Calculated properties

compound  space group  system  method  remark  result  experimental value
rock-salt SrO  Fm-3m  O self-interstitial  r²SCAN with HSE06 band edges  -  emission width at 300 K (hole capture at charge -2) 0.67 eV  -
In2Te2Se  I41md  -  r²SCAN+rVV10 shifted to the HSE06 gap  -  refractive index at 589 nm (across c) 2.97; refractive index at 589 nm (along c) 2.77  -
Ta2PtNiCu2Al2  P-4m2  -  DFT-HSE06  -  bulk modulus 195 GPa  -
ScHf5N3  C2/m  -  DFT-r2SCAN  -  nearest neighbours (Hf–N) 2.21 Å; nearest neighbours (Sc–N) 2.22 Å  -
Ba2In2O5  Pmm2  (010) slab, half a plane of InO termination above O  DFT-r2SCAN  -  tensile surface stress averaged over directions 1.7 N/m  -
Hf2TiNiCu2Al3  Amm2  -  DFT-r2SCAN  -  absorption of a small sphere in water (400 to 700 nm) 15 μm²/μm³; absorption of a small sphere in water (700 to 1350 nm) 4.9 μm²/μm³  -
Y3CuO6  P-1  -  DFT-r2SCAN  -  mean phonon frequency (Y) 189 cm-1; mean phonon frequency (Cu) 277 cm-1; mean phonon frequency (O) 420 cm-1  -
NiCu4Al5  C2/m  -  DFT-r2SCAN  -  resistivity times mean free path along worst axis 15.1 ×10⁻¹⁶ Ω m²  -
Bi2Si3O9  P63/m  holes  r²SCAN+SOC  -  Seebeck coefficient at 300 K (doping 1e+18 per cm³) 586 μV/K; Seebeck coefficient at 300 K (doping 1e+19 per cm³) 388 μV/K; Seebeck coefficient at 300 K (doping 1e+20 per cm³) 200 μV/K; Seebeck coefficient at 300 K (doping 1e+21 per cm³) 69 μV/K  -
MgNiMn3O8  R-3m  -  r²SCAN+U  -  shear modulus 74.3 GPa; Young's modulus 184 GPa; Poisson ratio 0.24; density 4.47 g/cm³; hydrostatic bulk modulus 110 GPa; universal anisotropy index 1.3  -
NaMnSi2O6  C2/c  -  Boltzmann equation in r²SCAN+U  without scattering by spins  ratio of the best direction's lattice thermal conductivity to the worst's at 300 K by the Boltzmann equation in r2SCAN+U 1.62; lattice thermal conductivity in its worst direction at 300 K by the Boltzmann equation in r2SCAN+U 6.38 W/(m K); mean lattice thermal conductivity at 300 K by the Boltzmann equation in r2SCAN+U 8.01 W/(m K); mean lattice thermal conductivity in r2SCAN+U at 300 K in grains of 50 nm 4.8 W/(m K)  -
melt-quenched amorphous In–Ga–Zn–O (14.3 at.% In, 14.3 at.% Ga, 14.3 at.% Zn and 57.1 at.% O)  -  Cd on the Zn site, mean over sites  DFT-HSE06  this method missed its lab check; a learned potential made the glass; only 1 of 6 sites gave a value  vertical level above valence band (charge 0 to +1) -0.23 eV; vertical level below conduction band (charge 0 to +1) 2.73 eV  -
Rb5SiO4(OH)  C2/m  -  DFT-r2SCAN  -  highest polar longitudinal frequency 3784 cm-1  -
Fe9Si13O29(OH)9N  P1  -  r²SCAN+U+rVV10  -  formation energy -2.25 eV/atom  -
Ag2Pd3Zn  P4/mmm  -  DFT-HSE06  -  lowest optical phonon at the zone centre (negative if imaginary) 78.34 cm⁻¹  -
Fe2Co4GaSi  P4/mmm  -  DFT-r2SCAN  -  shear modulus 115 GPa; Young's modulus 292 GPa  -
La3Co2Ge2  Immm  -  r²SCAN+SOC  -  orbital moments (spins along c, Co) 0.107 μB; orbital moments (spins along c, Ge) -0.002 μB; orbital moments (spins along b, Co) 0.083 μB; orbital moments (spins along b, Ge) -0.001 μB  -
melt-quenched amorphous Hf0.65Al0.27Si0.08O1.865  -  -  r²SCAN+rVV10  a learned potential made the glass  electronic dielectric constant 3.84; static dielectric constant 15.0  -
Sr3Ca3GeO8  C2/m  +1.5% biaxial strain in the (001) plane  DFT-PBEsol  -  lowest optical phonon at the zone centre (negative if imaginary) 68.73 cm⁻¹; mean electronic relative permittivity 3.706; long-wavelength refractive index (mean over directions) 1.925  -
Sc4AlC2Bi  P-6m2  -  DFT-r2SCAN  -  states at Fermi level with spin-orbit coupling 0.34 per eV per atom  -
CO2-III  -  at 6 GPa  rev-vdW-DF2  -  volume 10.9 Å³/atom  CO2 (Pa-3) at ambient pressure: volume = 14.82 Å³/atom (150 K, diffraction)
ordered W0.5Mo0.5SeTe  C2/m  free-standing 2D crystal, 1 layer  HSE06+BSE  -  binding energy of the lowest direct exciton 0.470 eV; energy of the lowest bright exciton 1.390 eV  -
SrRhCu  Imma  -  DFT-r2SCAN  -  unscreened plasma energy of free electrons 3.19 eV; least unscreened plasma energy over polarisations 2.71 eV; lowest plasmon 21.22 eV; plasmonic quality −ε1/ε2 at 633 nm 0.16; sunlight absorbed by an opaque piece 42 %; daylight through a 10 nm film 25 %  -
amorphous Hf2Si2O5N2  -  Hf on Si's site, mean over sites  DFT-HSE06  this method missed its lab check in oxides; a learned potential made the glass; only 3 of 6 sites gave a value  vertical level above valence band (charge +1 to 0) 1.89 eV; vertical level below conduction band (charge +1 to 0) 2.52 eV; vertical level above valence band (charge -1 to 0) 2.38 eV; vertical level below conduction band (charge -1 to 0) 2.14 eV  -